Q: What does r²SCAN give for MgZn₅Al (Pnma)?
A: The distance to the convex hull is 46 meV/atom, the E_coh per atom is 1.84 eV atom⁻¹, the density of states at the Fermi level is 0.26 per eV per atom, the unenhanced Sommerfeld coefficient γ is 4.27 mJ/(mol K²) and the calculated density is 5.71 g/cm3.

Task: estimate the r2SCAN, quasi-harmonic to first order, at constant pressure, with the electrons' part, if any result for HfGeO4 (I41/a).
Answer: heat capacity at constant pressure at 300 K (r2SCAN) 108.0 J/(mol K)

Task: estimate the PBEsol+DMFT result for FeGeOS (P2₁2₁2₁).
Answer: electronic specific-heat coefficient γ 16.816 mJ/(mol K²)

Task: estimate the PBEsol+DMFT result for the (100) face of NbNiGe (Pnma) (slab thickness = 9.4 Å).
Answer: electronic specific-heat coefficient γ 9.918 mJ/(mol K²)

Q: What does r2SCAN+U give for Ni₂Si(P₂O₇)₂ (C2/c)?
A: The vibrational contribution to the entropy at 50 K is 17 J/(mol K), the vibrational contribution to the entropy at 100 K is 74 J/(mol K), the vibrational contribution to the entropy at 200 K is 202 J/(mol K), the vibrational contribution to the entropy at 298 K is 317 J/(mol K), the vibrational contribution to the entropy at 600 K is 588 J/(mol K) and the vibrational contribution to the entropy at 1000 K is 825 J/(mol K).

Task: estimate the r²SCAN result for RuRh₆Ga (P4/mmm).
Answer: distance to the convex hull 9 meV/atom, E_coh per atom 5.40 eV atom⁻¹, density of states at the Fermi level 0.72 per eV per atom, unenhanced Sommerfeld coefficient γ 13.52 mJ/(mol K²) and calculated density 11.93 g/cm3

Q: What does r²SCAN give for Au₂Pb with 6 of 16 Au atoms replaced by Zn (remark: it fails the test of stability)?
A: The volume change relative to the constituent elements is -2.80 %, the formation enthalpy is -0.0885 eV/atom and the E(compound) − E(competing phases) is 0.062 eV/atom.

Task: estimate the PET-OMAD-S (machine-learned potential) result for silver gallium oxide (AgGaO2) (C2/m).
Answer: coefficient of linear expansion at 300 K averaged over the three principal axes 7.954 ppm/°C, heat-capacity-weighted average of the mode Grüneisen parameters at 300 K 1.226, Cp (300 K) 81.00 J/(mol K) and entropy at 298.15 K 92.24 J/(mol K)

Q: What does r²SCAN give for Ba2Zn4Ga3Al (P-4m2)?
A: The distance to the convex hull is 39 meV/atom, the E_coh per atom is 2.56 eV atom⁻¹, the density of states at the Fermi level is 0.42 per eV per atom, the unenhanced Sommerfeld coefficient γ is 9.9 mJ/(mol K²) and the calculated density is 5.83 g/cm3.

Task: estimate the r2SCAN+U result for BaLaTi₂O₅ (P4/mmm).
Answer: distance to the convex hull 32 meV/atom, density of states at the Fermi level 0.29 per eV per atom, unenhanced Sommerfeld coefficient γ 6.12 mJ/(mol K²) and calculated density 6.13 g/cm3

Q: What does r²SCAN give for Y₂AuAl₈ (P4/mmm)?
A: The distance to the convex hull is 78 meV/atom, the E_coh per atom is 4.07 eV atom⁻¹, the density of states at the Fermi level is 0.36 per eV per atom, the unenhanced Sommerfeld coefficient γ is 9.2 mJ/(mol K²), the calculated density is 4.71 g/cm3 and the SOC-corrected formation energy is -0.404 eV atom⁻¹.

Q: What does r²SCAN give for FeCo₆Ga₃ (P2₁/m)?
A: The distance to the convex hull is 28 meV/atom, the E_coh per atom is 4.30 eV atom⁻¹, the density of states at the Fermi level is 0.27 per eV per atom, the unenhanced Sommerfeld coefficient γ is 6.4 mJ/(mol K²) and the calculated density is 8.87 g/cm3.

Q: What does r2SCAN+rVV10 give for KNaPo5 (Cm)?
A: The distance to the convex hull is 64 meV/atom, the E_coh per atom is 2.48 eV atom⁻¹, the density of states at the Fermi level is 0.11 per eV per atom, the unenhanced Sommerfeld coefficient γ is 1.82 mJ/(mol K²), the calculated density is 6.87 g/cm3 and the SOC-corrected formation energy is -0.379 eV atom⁻¹.

Task: estimate the r2SCAN+rVV10 result for tetragonal TlInSe2 (I4/mcm).
Answer: vibrational contribution to the entropy at 50 K 47.2 J/(mol K), vibrational contribution to the entropy at 100 K 94.4 J/(mol K), vibrational contribution to the entropy at 200 K 155.6 J/(mol K), vibrational contribution to the entropy at 298 K 193.6 J/(mol K), vibrational contribution to the entropy at 600 K 262.4 J/(mol K) and vibrational contribution to the entropy at 1000 K 313.2 J/(mol K)

Task: estimate the r²SCAN result for Ti₄Mo₃Ga (Pmmm).
Answer: distance to the convex hull 58 meV/atom, E_coh per atom 5.02 eV atom⁻¹, density of states at the Fermi level 0.92 per eV per atom, unenhanced Sommerfeld coefficient γ 17.36 mJ/(mol K²) and calculated density 7.25 g/cm3

Task: estimate the PET-OMAD-S (machine-learned potential) result for melonite (nickel ditelluride) (NiTe2).
Answer: coefficient of linear expansion at 300 K averaged over the three principal axes 16.57 ppm/°C, heat-capacity-weighted average of the mode Grüneisen parameters at 300 K 1.810, Cp (300 K) 73.77 J/(mol K) and entropy at 298.15 K 118.05 J/(mol K)
Experiment gives it a heat capacity of 75.93 J/(mol K) (CdI2 type, 298.15 K, calorimetry) and a standard entropy of 28.76 cal/(mol K) (298 K).

Q: What does r2SCAN+rVV10 give for chromium germanium telluride (CrGeTe3) (R-3)?
A: The C_V at 50 K is 49.5 J/(mol K), the C_V at 100 K is 88.0 J/(mol K), the C_V at 200 K is 112.5 J/(mol K), the C_V at 298 K is 119.0 J/(mol K), the C_V at 600 K is 123.0 J/(mol K) and the C_V at 1000 K is 124.0 J/(mol K).

Task: estimate the r²SCAN result for Gd(SO₄)Cl (P2₁/c).
Answer: vibrational contribution to the entropy at 50 K 14.0 J/(mol K), vibrational contribution to the entropy at 100 K 47.6 J/(mol K), vibrational contribution to the entropy at 200 K 106.4 J/(mol K), vibrational contribution to the entropy at 298 K 151.2 J/(mol K), vibrational contribution to the entropy at 600 K 249.2 J/(mol K) and vibrational contribution to the entropy at 1000 K 331.1 J/(mol K)

Task: estimate the r²SCAN result for HoNi10Si2 (P4/nmm).
Answer: distance to the convex hull 11 meV/atom, density of states at the Fermi level 0.74 per eV per atom, unenhanced Sommerfeld coefficient γ 22.8 mJ/(mol K²), calculated density 8.88 g/cm3 and total moment (4f moments not included) 0.00 μB per formula unit

Q: What does PBEsol+DMFT give for Hf₂MoIn (P4/mmm)?
A: The electronic specific-heat coefficient γ is 5.580 mJ/(mol K²).

Q: What does r²SCAN give for BaAg₂Ga₅ (Immm)?
A: The distance to the convex hull is 99 meV/atom, the E_coh per atom is 2.97 eV atom⁻¹, the density of states at the Fermi level is 0.34 per eV per atom, the unenhanced Sommerfeld coefficient γ is 6.32 mJ/(mol K²) and the calculated density is 6.91 g/cm3.

Task: estimate the PBEsol+DMFT result for nickel diselenide (NiSe2) (C2/m) ((001) plane strained biaxially by +2.4%).
Answer: electronic specific-heat coefficient γ 4.968 mJ/(mol K²)
Measurements on unstrained NiSe2 (Pa-3) find a Sommerfeld coefficient of 8.49 mJ/(mol K²) (by heat capacity).

Task: estimate the PBEsol+DMFT result for La2Pd2PNO2 (P4mm).
Answer: electronic specific-heat coefficient γ 4.520 mJ/(mol K²)

Task: estimate the r²SCAN result for LaRu₂Ge₂ (I4/mmm).
Answer: vibrational contribution to the entropy at 50 K 16.5 J/(mol K), vibrational contribution to the entropy at 100 K 55.5 J/(mol K), vibrational contribution to the entropy at 200 K 121.0 J/(mol K), vibrational contribution to the entropy at 298 K 166.5 J/(mol K), vibrational contribution to the entropy at 600 K 250.5 J/(mol K) and vibrational contribution to the entropy at 1000 K 313.5 J/(mol K)